First-principles data

Formula & Symmetry & System & Theory & Remark & Result & expt. \\
\hline
KB$_{21}$H$_{18}$ & C2, #5 & - & r²SCAN & - & strongest infrared line 2634 cm-1; strongest infrared line's intensity 326 km/mol; total infrared intensity 4673 km/mol; highest polar longitudinal frequency 2755 cm-1 & - \\
ilmenite KSbO$_{3}$ & - & at 300 K & r²SCAN & - & median speed (heat carriers along the worst direction) 1.9 km/s; median lifetime (heat carriers along the worst direction) 14 ps & - \\
BiNa$_{2}$Cs & R$\bar{3}$m, #166 & - & PET-MAD-S 1.6 (machine-learned potential) & - & lowest optical phonon at the zone centre (negative if imaginary) 38.92 cm⁻¹ & - \\
NiMoTaB$_{2}$ & Imm2, #44 & - & r²SCAN & - & formation energy -0.7 eV/atom & - \\
HfSi$_{2}$N$_{4}$ & P2$_{1}$/c, #14 & - & r²SCAN+rVV10 & - & volume 11 Å³/atom & - \\
AgSnTeO6 & C2/c & - & r²SCAN shifted to the HSE06 gap & - & theoretical onset above band gap 0.09 eV; onset of direct absorption at 10 per μm 2.01 eV; direct absorption at 589 nm 26 per μm; efficiency of an ideal solar cell 0.5 μm thick by direct absorption 21.9 % & - \\
Zn$_{2}$IrCa$_{2}$ & C2/m, #12 & - & r²SCAN & - & states at Fermi level with spin-orbit coupling 0.44 per eV per atom; cohesive energy with spin-orbit coupling 3.09 eV/atom & - \\
Sn$_{2}$FeMgO$_{6}$ & P1, #1 & - & r²SCAN+U & - & energy above hull 19 meV/atom; density 5.97 g/cm³; formation energy with spin-orbit coupling -2.059 eV/atom & - \\
Ir$_{5}$Ru$_{4}$Ni & P4/mmm, #123 & - & r²SCAN & - & Curie temperature 44 K; mean field temperature 85 K; Curie Weiss temperature 85 K; magnon bandwidth 134 meV & - \\
ZnMgSrF$_{6}$ & P$\bar{3}$1c, #163 & V$_{F}$, in the growth that favours it most & r²SCAN with HSE06 band edges & further charges may be stable & formation energy with Fermi level at valence band top (charge +1) -3.39 eV; formation energy with Fermi level at valence band top (charge 0) 2.44 eV; formation energy with Fermi level at valence band top (charge -1) 8.26 eV & - \\
NiYBO$_{4}$ & P$\bar{3}$m1, #164 & - & r²SCAN+U & - & largest atomic moment 1.79 μB; magnetisation 0.00 T; lead of parallel spins over the best other order -1 meV per magnetic atom & - \\
La3Ni4Ga4 & I-43m & (310) surface & r²SCAN & - & surface energy 1.3 J/m2 & - \\
Ca$_{2}$Ge$_{7}$O$_{16}$ & P$\bar{4}$b2, #117 & - & r²SCAN & signs depend on the cell's orientation & second-harmonic coefficient (d31) -0.29 pm/V & - \\
MgCd4Zn2Te7 & Imm2 & - & GGA-PBEsol & - & formation energy -0.4 eV/atom & - \\
β-cristobalite SiO2 & I-42d & -1.2% biaxial strain in the (100) plane & non-SCC DFTB (tight binding) & - & volume 14 Å³/atom & unstrained SiO2 (P3221): volume = 12.57 Å³/atom (diffraction) \\
ZnCdSb$_{2}$ & P2$_{1}$/c, #14 & temperature: 600, bands: hse06, carriers: electrons, doping: 19 & AMSET without the carriers' screening of phonons (r²SCAN's bands fitted to HSE06's, with spin-orbit coupling) & - & Seebeck coefficient with 10¹⁹ electrons per cm³ at 600 K by AMSET -330 μV/K; peak power factor with electrons at 600 K by AMSET 76.7 μW/(cm K²); peak power factor with electrons at 600 K by AMSET along the best axis 85.4 μW/(cm K²); ratio of the best axis's peak power factor with electrons at 600 K by AMSET to the worst axis's at that doping 1.2; peak figure of merit with electrons at 600 K for an assumed lattice 1.99 & - \\
C$_{15}$H$_{14}$O$_{5}$ & P2$_{1}$, #4 & - & r²SCAN+rVV10 & - & electron density of states mass 7.1 m_e; effective density of conduction states at 300 K 4.8e+20 per cm³; distance to the next conduction band 0.05 eV; hole mass 35 m_e; hole density of states mass 15 m_e; effective density of valence states at 300 K 1.5e+21 per cm³ & - \\
Al$_{2}$Pt$_{4}$Pd$_{3}$ & C2/m, #12 & - & r²SCAN & - & field gradient Vzz (Al) -0.53 ×10²¹ V/m²; field gradient's asymmetry (Al) 0.62; quadrupole coupling size (Al) 1.88 MHz; highest NQR line (Al) 0.529 MHz & - \\
Pb2O(OH)I & C2/m & - & r²SCAN+rVV10 & - & energy above hull 116 meV/atom; cohesive energy 3.64 eV/atom; density 6.38 g/cm³; formation energy with spin-orbit coupling -0.935 eV/atom & - \\
Au$_{2}$F & P4/nmm, #129 & - & r²SCAN & - & nearest neighbours (Au–F) 2.14 Å & - \\
Cs$_{2}$S$_{3}$ & Cmc2$_{1}$, #36 & - & HSE06 & - & formation energy -0.9 eV/atom & - \\
AlLa$_{7}$ & Fm$\bar{3}$m, #225 & - & r²SCAN & - & absorption of a small sphere in water (400 to 700 nm) 12 μm²/μm³; absorption of a small sphere in water (700 to 1350 nm) 2.8 μm²/μm³ & - \\
LiCsSeO$_{4}$ & P31c, #159 & - & r²SCAN & - & mean Bader charge (Cs) 0.90 e; mean Bader charge (Li) 0.91 e; mean Bader charge (Se) 2.99 e; mean Bader charge (O) -1.20 e & - \\
K2SiN2 & Ibam & temperature: 300, mass of: K, mass: 220.0 & Boltzmann equation in r²SCAN, with K's mass set to 220 & - & mean lattice thermal conductivity at 300 K by the Boltzmann equation in r2SCAN, with one element's mass changed 10.45 W/(m K); lattice thermal conductivity in its best direction at 300 K by the Boltzmann equation in r2SCAN, with one element's mass changed 29.95 W/(m K); lattice thermal conductivity in its worst direction at 300 K by the Boltzmann equation in r2SCAN, with one element's mass changed 0.61 W/(m K); ratio of the best direction's lattice thermal conductivity to the worst's at 300 K by the Boltzmann equation in r2SCAN, with one element's mass changed 48.79; mean lattice thermal conductivity with one isotope of each element at 300 K by the Boltzmann equation in r2SCAN, with one element's mass changed 11.16 W/(m K); mean width of the phonons, as a share of their frequency, at 300 K by the Boltzmann equation in r2SCAN, with one element's mass changed 2.60 % & - \\
Mg$_{5}$CaSe$_{6}$ & C2/m, #12 & +1% biaxial strain in the (100) plane & SevenNet-l3i5+D3(BJ) (machine-learned potential) & - & volume 21 Å³/atom & - \\
MnSn2 & I4/mcm & - & r²SCAN & - & states at the Fermi level 0.43 per eV per atom & - \\
H$_{2}$Si$_{2}$O$_{3}$ & Ccc2, #37 & - & r²SCAN+D4 & - & formation energy -1.9 eV/atom & - \\
CaZn(CO3)2 & R-3 & - & r²SCAN & - & elastic constant (C15) -14.1 GPa & - \\
Pd$_{3}$MnGe$_{2}$ & Pmc2$_{1}$, #26 & (110) facet & r²SCAN & - & surface energy 1.1 J/m2 & - \\
Ba2BiSbO6 & C2/m & Co on Sb's site & r²SCAN with HSE06 band edges & further charges may be stable & emission width at 300 K (electron capture at charge -1) 0.43 eV & - \\
Bi$_{2}$LaO$_{4}$Se & P4/mmm, #123 & - & r²SCAN & - & sizes of spin moments (with spin-orbit coupling, Se) 0.73 μB; net spin moment (with spin-orbit coupling) 0.98 μB per formula unit & - \\
Al$_{3}$Ga$_{4}$SbAs$_{6}$ & R3m, #160 & - & GGA-PBEsol & - & formation energy -0.3 eV/atom & - \\